Simulation summary

formula; symmetry; system; theory; remark; result; observed
Br6Cs2MnSr; P-3m1; -; r2SCAN+U+rVV10 shifted to the HSE06 gap; -; "static refractive index n(0) 1.75; optical permittivity ε_opt 3.07; refractive index at a wavelength of 589 nm 1.78; static electronic birefringence 0.018; birefringence value (Δn) at λ = 589 nm 0.020; Abbe number 33"; -
In3N2P; P3m1; neutral vacant P site (site 1 of 2), 36-atom supercell, referenced to the pure elements; r2SCAN; -; formation energy E_f 0.4 eV; -
Hf2N4NbTi; P4/mmm; -; r2SCAN; -; "maximum local moment m_max 0.40 Bohr magnetons; magnetization 0.00 T; spin polarization ratio at the Fermi energy (absolute value) 0.00 %; min(E_non-FM) − EFM -9 meV per magnetic atom"; -
CrGeMn2S6; R3; -; HSE06; -; "DOS near EF (about ±0.2 eV) 0.148 states/eV per atom; DOS spin polarization near EF 48.25 %; maximum local spin moment 3.828 Bohr magnetons"; -
Cs4S4U; I-42m; -; r2SCAN+rVV10; -; magnetization M 0.2 Bohr magnetons per atom; -
rosiaite (O6PbSb2); -; 600 K; r2SCAN; -; "median speed of heat-carrying phonons along the lowest-κ direction 1.4 km/s; median relaxation time τ of the heat carriers in the most thermally resistive direction 4.2 ps"; -
BrCuSe3; Pmna; -; AMSET without the carriers' screening of phonons (r2SCAN's bands fitted to HSE06's, with spin-orbit coupling); -; "POP share of the total hole scattering rate at 900 K (pure crystal) 94 %; AMSET p-type PF_best/PF_worst at 900 K and the optimal doping for the best axis 8.0; peak thermoelectric power factor (PF) for holes along the most favorable axis calculated with AMSET at 900 K 11.3 μW/(cm K²); AMSET-predicted p-type electrical conductivity at a carrier density of 10¹⁹ cm⁻³ and T = 900 K 5 S/cm; hole drift mobility μ computed using AMSET at a carrier density of 10¹⁹ cm⁻³ and 900 K 3 cm²/Vs"; -
Au5Cu2La4; P2/m; -; r2SCAN; -; "nearest-neighbour spacing d(Cu–Cu) 2.36 Å; Cu–Au nearest-neighbor distance 2.59 Å; nearest-neighbour spacing d(Au–Au) 2.84 Å; La–Au nearest-neighbor distance 3.10 Å"; -
PdPaBr6; C2/m; -; r2SCAN+rVV10; -; "palladium 4d occupation number per atom 9.1; occupied Pd 4d band centre relative to the VBM -1.51 eV; protactinium 6d occupation number per atom 2.6; protactinium 5f occupation number per atom 1.7; occupied Pa 5f band centre relative to the VBM -2.08 eV; bromine 4p occupation number per atom 5.1"; -
AlGa7P8; R3m; neutral vacant P site (site 1 of 8), 48-atom supercell, referenced to the pure elements; PBEsol; -; formation energy E_f 3.4 eV; -
Si3Sn; P-4m2; -; r2SCAN; -; "shear modulus 53 GPa; E-modulus 129 GPa"; -
AgInS4Zr; Imma; -; HSE06; -; calculated band gap 1.5 eV; -
Rh3Sb; P63/mmc; -; r2SCAN; -; "reflectivity for light of wavelength 450 nm 58 %; reflectivity for light of wavelength 550 nm 67 %; reflectivity for light of wavelength 633 nm 65 %; reflectivity for light of wavelength 650 nm 64 %"; -
tetragonal S2Si; -; Si-site Al, defect formation energy minimized over growth conditions; r2SCAN with HSE06 band edges; further charges may be stable; defect formation energy at mid-gap 0.02 eV; -
PbRuCl6; C2/m; -; r2SCAN+rVV10 shifted to the HSE06 gap; -; "static refractive index n(0) 2.25; optical permittivity ε_opt 5.07; refractive index at a wavelength of 589 nm 2.55; static electronic birefringence 0.412; birefringence value (Δn) at λ = 589 nm 0.783; lowest photon energy with direct absorption coefficient α_dir ≥ 1 μm⁻¹ 1.77 eV"; -
ScZr; Pnma; -; r2SCAN; metallic, and in good metals electrons carry most of the heat; "B/G ratio 1.77; longitudinal speed of sound 5.29 km/s; shear-wave speed cs 3.00 km/s; vm 3.34 km/s; Debye temp. 345 K; glass limit of κ_lat 0.76 W m⁻¹ K⁻¹"; -
Ag2Au2Zn5; C2/m; -; r2SCAN; -; "silver 4d occupation number per atom 9.9; occupied Ag 4d band center relative to the Fermi level -5.03 eV; gold 5d occupation number per atom 9.8; occupied Au 5d band center relative to the Fermi level -4.93 eV; zinc 3d occupation number per atom 10; occupied Zn 3d band center relative to the Fermi level -7.79 eV"; -
HoMoO6Sr2; P21/c; -; r2SCAN+U; -; "strontium electric field gradient (Vzz) -4.92 ×10²¹ V/m²; EFG asymmetry parameter η at the Sr site 0.46; magnitude of the Sr quadrupole coupling constant 36.3 MHz; frequency of the uppermost Sr NQR line 5.94 MHz; molybdenum electric field gradient (Vzz) 9.85 ×10²¹ V/m²; EFG asymmetry parameter η at the Mo site 0.27"; -
MgCd3Te4; I-42m; Cd vacancy, site 4d at 0 0.5 0.25; HSE06; further charges may be stable; "(2+/0) charge transition level above the VBM 0.36 eV; (2+/0) charge transition level below the CBM 1.66 eV; (0/2-) charge transition level above the VBM 0.75 eV; (0/2-) charge transition level below the CBM 1.26 eV"; -
V36CrRh17C18; P-6m2; -; r2SCAN; -; "maximum local moment m_max 2.76 Bohr magnetons; magnetization 0.02 T; spin polarization ratio at the Fermi energy (absolute value) 3 %; min(E_non-FM) − EFM 5 meV per magnetic atom"; -
Ni2SnV; C2/m; -; r2SCAN; -; ρλ product along the least favorable axis 53.4 ×10⁻¹⁶ Ω m²; -
TmAgSn; P63mc; electrons; r2SCAN + SOC; The undoped crystal's own electrons and holes change the coefficient by 10 μV/K or more up to 10²¹ per cm³ at 300 K, up to 10²¹ at 600 K and up to 10²¹ at 900 K, and the second set's often at heavier doping and lower temperature too. Those values hang on the overlap, and on giving electrons and holes the same relaxation time. r2SCAN can close a real gap. In the DFT code and without spin-orbit coupling, HSE06 gives these bands no gap; "Seebeck coefficient S at T = 300 K and doping concentration 1e+18 cm⁻³ -14 uV/K; Seebeck coefficient S at T = 300 K and doping concentration 1e+19 cm⁻³ -14 uV/K; Seebeck coefficient S at T = 300 K and doping concentration 1e+20 cm⁻³ -13 uV/K; Seebeck coefficient S at T = 300 K and doping concentration 1e+21 cm⁻³ -12 uV/K"; -
CaH6Pt; R-3m; -; HSE06; -; "calculated minimum direct energy gap 4.45 eV; calculated band gap in the presence of spin-orbit coupling 2.94 eV; calculated minimum direct band gap with spin-orbit coupling 4.35 eV"; -
CrCsO7V2; P2/c; -; r2SCAN + SOC; -; magnetic polarization J (spin only) 0.24 T; -
Cu2MnO6Te; R3; -; r2SCAN+U; -; "Te–O nearest-neighbor distance 1.93 Å; Cu–O nearest-neighbor distance 2.02 Å; Mn–O nearest-neighbor distance 2.09 Å"; -
C10H20ClNO3; Cc; -; HSE06; -; calculated band gap 6.7 eV; -
BiO4Pd2; I41/a; -; r2SCAN; -; "interband imaginary permittivity ε″ at 3 eV 6.7; interband imaginary permittivity ε″ at 5 eV 7.4"; -
CoGaMnSe4; P4122; -; r2SCAN; -; "magnetization 0.41 T; Fermi-level spin polarization 100 %"; -
BeS2Zn; Pmn21; 300 K; r2SCAN; -; "phonon thermal conductivity in the a direction inside one 100 nm grain 11 W m⁻¹ K⁻¹; intragranular κ_lat along the b axis (grain size 100 nm) 5.6 W m⁻¹ K⁻¹; single-grain lattice thermal conductivity κl (c axis, 100 nm grain) 6.4 W m⁻¹ K⁻¹"; -
Ca3Sc2HfAs6; C2/m; (010) surface, 11.8 Å film; optPBE-vdW; -; surface ionization energy 4.3 eV; -
MnO2; Pbcn; -; HSE06; -; max. abs. magnetic moment per Mn atom (within atomic spheres) 2.55 Bohr magnetons; MnO2 (P42/mnm): ordered moment = 2.34 μB (for Mn)
LaMnPt2; R-3m; -; r2SCAN + SOC; -; "magnetocrystalline anisotropy constant 1.08 MJ/m³; E_MAE 0.57 meV per magnetic atom"; -